compound & symmetry & case & theory & remark & result & measured \\
\hline
NaSmSe2 & R-3m & self-trapped hole & r2SCAN+rVV10 & no self-trapped carrier was found & self-trapping energy E_ST 0.00 eV & - \\
GdRb₃Br₆ & C2 & - & DFT-r2SCAN & the magnetic order is undecided & largest atomic magnetic moment 6.97 μ_B; magnetisation μ_0M 0.18 T; min(E_non-FM) − E_FM 0.0 meV per magnetic atom & - \\
VCa₃Br₈ & R3̄m & - & r2SCAN+U+rVV10 & - & nearest-neighbour V–Br distance 2.69 Å; nearest-neighbour Ca–Br distance 2.85 Å & - \\
BiCu₂Y₅ & I4/mcm & - & DFT-r2SCAN & - & formation energy -0.41 eV atom⁻¹ & - \\
In₂MgGeN₄ & I4̄2m & magnesium-site antimony, substitution level 1/4 & PBEsol+D3(BJ) & doubtful: it includes the strain energy of another functional's geometry & substitution energy 4.77 eV & - \\
Nb₂SrBa₃O₉ & P3̄m1 & - & MACE-MPA-0 (machine-learned potential) & - & average volume per atom 16.4 A^3/atom & Nb2SrBa3O9 (P63/mmc): volume 16.33 Å³/atom (diffraction) \\
Pt₅Mg₄Sc & P4/mmm & - & DFT-r2SCAN & - & R at λ = 450 nm 58 %; R at λ = 550 nm 66 %; R at λ = 633 nm 69 %; R at λ = 650 nm 69 % & - \\
YbB₄ & P4/mbm & (221) surface & r2SCAN+rVV10 & - & work function 3.77 eV & - \\